AgCrZrS₄ (space group Imma), at 600 K by r2SCAN => frequency below which heat is carried in 100 nm grains (50%) 46 cm-1, frequency below which heat is carried in 100 nm grains (90%) 182 cm-1
Rb₄SnO₄ (space group P1̄) by r2SCAN => shear modulus 13 GPa, Young's modulus 34 GPa
ordered Hg₀.₂₅Cd₀.₇₅S₀.₈₇₅Se₀.₁₂₅ (space group P3m1), -1% biaxial strain in the (11-20) plane by HSE06 => volume 25.9 Å³ per atom
In2Ti6Si2O(PO4)12 (space group R-3) by r2SCAN => energy above hull 0.0 meV/atom, cohesive energy 5.81 eV/atom, density 3.08 g/cm³
TiNb₁₁ (space group Cmmm), -1% uniaxial strain along [100] by HSE06 => calculated band gap 0.00 eV
tetragonal InGaP₂(100) [zincblende (110)]/rhombohedral BaTiO₃(112̄0) junction by r²SCAN+rVV10 => work of separation 1.18 J/m², shortest distance across 2.21 Å, interface dipole 1.68 eV
AgSb₂F₁₁ (space group I4/mcm) by r²SCAN shifted to the HSE06 gap => refractive index at long wavelengths 1.48, electronic permittivity 2.18, refractive index at 589 nm 1.49, birefringence at long wavelengths 0.003, birefringence at 589 nm 0.002, Abbe number 41
nickel(II) oxide (space group Fm3̄m) by revPBE+D3 (remark: D3 may have made this false) => volume 9.1 Å³ per atom [measured: volume = 9.11 Å³/atom (diffraction)]
Ti₂Mn₄Ga₃C₃ (space group C2/c) by r2SCAN => electrons per atom (filled shells, Ti 3d) 2.9, band centre from the Fermi level (filled shells, Ti 3d) -2.62 eV, electrons per atom (filled shells, Mn 3d) 5.6, band centre from the Fermi level (filled shells, Mn 3d) -2.90 eV, electrons per atom (filled shells, Ga 4s) 1.2, band centre from the Fermi level (filled shells, Ga 4s) -6.77 eV
ordered CsRbTe₀.₅Se₀.₅ (space group P4mm) by r²SCAN+rVV10 => distance to the next valence band 0.00 eV
Ba₂InMoO₆ (space group I4/mmm) by r²SCAN+U and HSE06 => strongest infrared line 549 cm-1, strongest infrared line's intensity 2980 km/mol, total infrared intensity 11669 km/mol, highest polar longitudinal frequency 766 cm-1
PdPt (space group Pmmn) by r2SCAN => field gradient Vzz (Pd) 0.50 ×10²¹ V/m², quadrupole coupling size (Pd) 7.99 MHz, highest NQR line (Pd) 2.39 MHz
Y2CoZnC (space group P4/mmm) by r2SCAN => field gradient Vzz (Zn) -1.64 ×10²¹ V/m², field gradient's asymmetry (Zn) 0.00, quadrupole coupling size (Zn) 4.85 MHz, highest NQR line (Zn) 1.45 MHz, field gradient Vzz (C) -2.57 ×10²¹ V/m², field gradient's asymmetry (C) 0.00
Ca₄IrPt (space group C2/c) by r2SCAN => interband ε2 (0.5 eV) 48, interband ε2 (0.75 eV) 33, interband ε2 (1 eV) 30, interband ε2 (1.25 eV) 23, interband ε2 (1.5 eV) 18, interband ε2 (2 eV) 12
Sr2GeTe2Se2 (space group P21/m) by r²SCAN+rVV10 => shear modulus 17 GPa, Young's modulus 44 GPa
Nb₂Mn (space group I4/mcm) by MACE-MPA-0 (machine-learned potential) => lowest optical phonon at the zone centre (negative if imaginary) 85.83 cm⁻¹
ordered CsYTe₁.₅Se₀.₅ (space group P3m1) by r²SCAN+rVV10 => distance to the next valence band 0.00 eV
hexagonal Mg(0001)/rhombohedral NaErS₂(101̄4) interface by r²SCAN+rVV10 with HSE06 band edges (remark: this method failed a lab check: a barrier's change between two metals on one substrate; 4f levels left out) => electron barrier 0.542 eV, hole barrier 2.60 eV
Ba₃HfSn₂O₉ (space group P3̄m1) by LDA+U => volume 13.7 Å³ per atom
LiZrRhSn (space group F4̄3m), Ni_{Rh}, 1 in 8 by PBEsol (remark: doubtful: the moment doesn't fit the electron count, so bands are partly filled on this k-mesh) => calculated widest gap near the Fermi level 1.113 eV, calculated gap between filled and empty levels 0.000 eV
Rb₃Ce₂InSe₆ (space group C2/m) by r²SCAN+rVV10 shifted to the HSE06 gap => calculated onset above band gap 1.65 eV, onset of direct absorption at 10 per μm 4.16 eV, direct absorption at 589 nm 0.00 per μm, efficiency of an ideal solar cell 0.5 μm thick by direct absorption 4.6 %
Sc₃Rh₂Zn (space group P4/mmm) by r2SCAN => elastic constant (C11) 200 GPa, elastic constant (C12) 83.0 GPa, elastic constant (C13) 85.2 GPa, elastic constant (C33) 164 GPa, elastic constant (C44) 58.6 GPa, elastic constant (C66) 58.6 GPa
K₂PdRh₂O₆ (space group C2/m) by r2SCAN => mean Bader basin volume (K) 17.8 Å³, mean Bader basin volume (Pd) 11.8 Å³, mean Bader basin volume (Rh) 12.4 Å³, mean Bader basin volume (O) 12.3 Å³
Ba₂CdAs₂ (space group Cmc2₁) by r2SCAN (remark: signs depend on the cell's orientation) => second-harmonic coefficient (d33) -18.3 pm/V, second-harmonic coefficient (d31) -10.9 pm/V, second-harmonic coefficient (d32) 4.44 pm/V